First-principles data

When unstrained MgTe (F-43m) is measured, the band gap is 3.6 eV. Within DD-r²SCANH, B3 magnesium telluride ((111) plane strained biaxially by -3%) is found to have a theoretical smallest direct gap of 3.915 eV. Within rVV10, carbon diselenide (P42/mnm) (at 2 GPa, initial structure P41212) is found to have a V/N of 25.4 A^3/atom. ordered Mo0.5W0.5Se2 (P-6m2) was studied in vdW-DF-C09, where its enthalpy of formation equals -0.59 eV/atom. TlMnF6 (R-3) was studied in r²SCAN+rVV10, where its density of states within about 0.2 eV of the Fermi energy equals 0.338 states/eV per atom, its spin polarization around the Fermi energy equals 100 % and its maximum site-projected spin moment equals 3.420 μB. When unstrained InTaO4 (P2/c) is measured, the highest zone-centre phonon is 829 cm⁻¹ (powder, Raman scattering). Within r2SCAN meta-GGA, wolframite indium tantalate (+0.5% uniaxial strain parallel to [010]) (remark: without LO-TO splitting) is found to have a top zone-centre optical mode of 819 cm⁻¹. Ba2Mg6ZnGa (R-3m) was studied in r2SCAN meta-GGA, where its N_5d(E_F) of Ba in states/(eV·Ba atom) equals 0.63, its N_3d(E_F) of Zn in states/(eV·Zn atom) equals 0.004, its N_4s(E_F) of Ga in states/(eV·Ga atom) equals 0.024 and its N_4p(E_F) of Ga in states/(eV·Ga atom) equals 0.34. pyrochlore La2Ir2O7 was studied in HSE06 hybrid DFT, where its theoretical min. direct gap equals 0.72 eV. HfTi4Fe5 (P4/mmm) was studied in r2SCAN meta-GGA, where its absorptive part of the interband relative permittivity at 3 eV equals 32 and its absorptive part of the interband relative permittivity at 5 eV equals 10. Within r2SCAN meta-GGA, Hf5Ru8In5 (I4/m) is found to have a density ρ of 11.60 g/cm^3, a formation energy with respect to competing phases of 143 meV per atom, a cohesive energy E_c of 5.68 eV/atom and a Fermi-level density of states of 0.54 per eV per atom. Within r²SCAN+rVV10, C10H8Br2N2Pd (C2/c) is found to have an enthalpy of formation of -0.07 eV/atom. Within HSE06 hybrid DFT, RbSb4F13 (I4/m) is found to have a theoretical bandgap of 6.09 eV. LaHfTiIr2 (I-4m2) was studied in r2SCAN meta-GGA, where its V_zz(La) equals 6.96 ×10²¹ V/m², its La quadrupolar asymmetry parameter η_Q equals 0.00, its modulus of the lanthanum nuclear quadrupole coupling e²Qq/h equals 34.7 MHz, its highest pure quadrupole resonance frequency of lanthanum equals 7.43 MHz and its Hf quadrupolar asymmetry parameter η_Q equals 0.00. Within r2SCAN meta-GGA, Ti6Nb5Pd (Immm) is found to have a V/N of 17.0 A^3/atom. C9H10NO9Sm (P-1) was studied in r²SCAN+rVV10, where its G-modulus equals 11.4 GPa, its elastic modulus equals 28.2 GPa, its Poisson's ratio equals 0.24, its density ρ equals 2.35 g/cm^3, its modulus of hydrostatic compression equals 14.8 GPa and its elastic anisotropy (universal index) equals 4.3. Within DFT (PBEsol), MoCoRhAl3 (P4/mmm) (1/1 superlattice) is found to have an enthalpy of formation of -0.54 eV/atom. Measurements on NdPO4 (monazite, P21/c) find a density of 5.43 g/cm³ (natural mineral, calculated from cell). NdPO4 (P6222) was studied in r2SCAN meta-GGA, where its density ρ equals 4.27 g/cm^3 and its formation energy with respect to competing phases equals 34 meV per atom. Within r2SCAN meta-GGA, MnNi5 (P4/mmm) is found to have a total magnetic moment per atom of 0.02 μ_B/atom. Within r²SCAN+rVV10, KTlZrTe3 (P21/m) is found to have an E_hull of 0.0 meV per atom, a cohesive energy E_c of 3.77 eV/atom, a density ρ of 5.88 g/cm^3 and a formation energy per atom including spin-orbit coupling of -0.946 eV/atom. Within r2SCAN meta-GGA, Y3Ni4Zn2 (C2/m) is found to have a reflectivity for light of wavelength 450 nm of 55 %, a reflectivity for light of wavelength 550 nm of 56 %, a reflectivity for light of wavelength 633 nm of 57 % and a reflectivity for light of wavelength 650 nm of 57 %. Within r2SCAN meta-GGA, Pb substituting for Sb (5-fold site) in La2ZrRh4Sb3 (P-4m2) (1 in 9) is found to have a unit-cell parameter a of 4.413 angstrom, a c of 11.20 angstrom, an average nearest-neighbor distance at the 5-coordinate dopant site of 2.716 angstrom and a change in average atomic volume of 0.624 %. Within HSE06 hybrid DFT, CaMgSnO4(110) (Imma) (terminated by half a layer of Ca, with 2 O beneath, from the bulk band edges) is found to have a surface electron affinity χ of 2.25 eV. Within r²SCAN+rVV10, Ga5P3Te3 (Pmm2) is found to have a 4s-projected electron count per Ga site in the occupied bands of 1.1, a Ga 4s-band center vs. E_F (occupied states) of -8.48 eV, a 4p-projected electron count per Ga site in the occupied bands of 1.9, a 3p-projected electron count per P site in the occupied bands of 3.7, a P 3p-band center vs. E_F (occupied states) of -4.72 eV and a 5s-projected electron count per Te site in the occupied bands of 1.7. Within r2SCAN meta-GGA, MnCu5Ge2 (P4/mmm) is found to have a V_zz(Mn) of -0.15 ×10²¹ V/m², a Mn quadrupolar asymmetry parameter η_Q of 0.00, a modulus of the manganese nuclear quadrupole coupling e²Qq/h of 1.18 MHz and a highest pure quadrupole resonance frequency of manganese of 0.355 MHz. A Li substitutional on In (Li_{In}) in indium gallium zinc oxide (R3m) was studied in r²SCAN with HSE06 band edges, where its ε(1-/2-) − E_v equals 1.27 eV and its E_c − ε(1-/2-) equals 1.73 eV. Within r²SCAN+U, Mn6OF11 (Cm) is found to have a V/N of 12.7 A^3/atom. Mg2In2S5 (P-3m1) was studied in r²SCAN and r²SCAN+rVV10, where its ω_LO,max equals 414 cm⁻¹. Within HSE06 hybrid DFT, an interstitial H atom (H_{i}) in LaSiP3 (P21/c) is found to have an ε(1+/1-) − E_v of 0.99 eV and an E_c − ε(1+/1-) of 0.28 eV. Ca3Pa2ZrN6 (C2/m) was studied in r2SCAN meta-GGA, where its density of states at the Fermi energy equals 0.49 per eV per atom. Within DFT-LDA, the (012) surface of TaIr2 (Pnma) is found to have a γ_surf of 3.16 J/m^2. Mg2Pt5Ge (Pbam) was studied in r2SCAN meta-GGA, where its CIELAB lightness L* equals 85, its CIE a* equals -1, its b* coordinate in CIELAB colour space equals 5 and its C* equals 5. Cd4Zn2Se5Te (P3m1) (at 1 GPa) was studied in DFT (PBEsol) (remark: without LO-TO splitting), where its top zone-centre optical mode equals 221 cm⁻¹. In experiments on YAl3 (P63/mmc), the formation enthalpy is -185.6 kJ/mol (Calvet calorimetry). Within HSEsol, D019 yttrium trialuminide (P63/mmc) is found to have an enthalpy of formation of -0.50 eV/atom.